[DFT-r2SCAN] BaPd2AgIn4 intermetallic (space group No. 166): plasma frequency = 5.06 eV, rms Fermi velocity = 7.52 ×10⁵ m/s, resistivity times mean free path = 15.3 ×10⁻¹⁶ Ω m², lowest plasma frequency = 2.80 eV, highest plasma frequency = 5.87 eV, resistivity times mean free path along best axis = 11.8 ×10⁻¹⁶ Ω m²
[DFT-r2SCAN] barium palladium silver germanide BaPdAgGe2 (space group No. 119): volume = 22.0 Å³/atom
[DFT-r2SCAN] V6MnNi intermetallic (space group No. 200): bulk modulus = 181 GPa
[r2SCAN + spin-orbit coupling] WMo2Se2S4 (space group No. 156), valence-band holes (remark: The undoped crystal's own electrons and holes change the coefficient by 10 μV/K or more up to 10¹⁹ per cm³ at 900 K, and the second set's often at heavier doping and lower temperature too. Those values hang on the gap, and on giving electrons and holes the same relaxation time. r2SCAN usually makes a gap too narrow. HSE06 gives these bands a gap of 1.08 eV): Seebeck coefficient at 300 K (doping 1e+18 per cm³) = 520 μV/K, Seebeck coefficient at 300 K (doping 1e+19 per cm³) = 325 μV/K, Seebeck coefficient at 300 K (doping 1e+20 per cm³) = 146 μV/K, Seebeck coefficient at 300 K (doping 1e+21 per cm³) = 47 μV/K
[r2SCAN with the gap of HSE06, with independent particles] pyroxene-type BiGaO3: highest principal long-wave refractive index = 2.18, energy of the single oscillator that stands for its dispersion = 7.5 eV
[BLYP] orthorhombic SmCrO3: longitudinal speed of sound = 6.40 km/s, transverse speed of sound = 3.52 km/s, Debye temperature = 511 K
[DFT-r2SCAN] NiRh3Ir3 intermetallic (space group No. 176): electrons per atom (filled shells, Ni 3d) = 8.7, band centre from the Fermi level (filled shells, Ni 3d) = -2.15 eV, electrons per atom (filled shells, Rh 4d) = 8.2, band centre from the Fermi level (filled shells, Rh 4d) = -3.34 eV, electrons per atom (filled shells, Ir 5d) = 7.8, band centre from the Fermi level (filled shells, Ir 5d) = -3.88 eV
[PET-OMat (a learned potential that was trained on PBE), at its own relaxed structure and not DFT's] CsCl-type YAg: formation energy = -0.35 eV/atom; vs experiment: formation enthalpy -53.6 kJ/mol
[DFT-HSE06] niobium vanadium oxide NbVO5 (space group No. 129), (001) surface, outermost layer O, subsurface Nb and 4 O, from the bulk band edges: surface ionization energy = 9.69 eV
[DFT-r2SCAN] C49 TiSi2 (space group Cmcm), Ti 2p core level, reference: titanium, in space group 194: binding energy from the Fermi level = 453.94 eV, binding energy shift = 0.14 eV, initial state part of the shift = -0.01 eV, screening part of the shift = 0.15 eV
[DFT-r2SCAN] calcium magnesium molybdenum oxide Ca2MgMoO6 (space group No. 14), at 600 K: median free path (heat carriers) = 14 nm, median speed (heat carriers) = 3.8 km/s, median lifetime (heat carriers) = 3.1 ps
[DFT-r2SCAN] MgNi2Pd5 (space group P4/mmm), (112) surface: surface energy = 1.44 J/m2
[DFT-r2SCAN] Sc3Au2Zn7 intermetallic (space group No. 166): interband ε2 (0.5 eV) = 102, interband ε2 (0.75 eV) = 61, interband ε2 (1 eV) = 34, interband ε2 (1.25 eV) = 20, interband ε2 (1.5 eV) = 13, interband ε2 (2 eV) = 8.8
[DFT-r2SCAN] SrAg6Ga4 intermetallic (space group No. 187): interband ε2 (0.5 eV) = 103, interband ε2 (0.75 eV) = 68, interband ε2 (1 eV) = 46, interband ε2 (1.25 eV) = 32, interband ε2 (1.5 eV) = 19, interband ε2 (2 eV) = 13
[DFT-r2SCAN] tantalum aluminum silicide Ta6AlSi (space group No. 200): reflectance (450 nm) = 56 %, reflectance (550 nm) = 56 %, reflectance (633 nm) = 56 %, reflectance (650 nm) = 57 %
[r2SCAN+U] Cs2InNpBr6 (space group Pmmn): energy above hull = 42 meV/atom, density = 4.09 g/cm³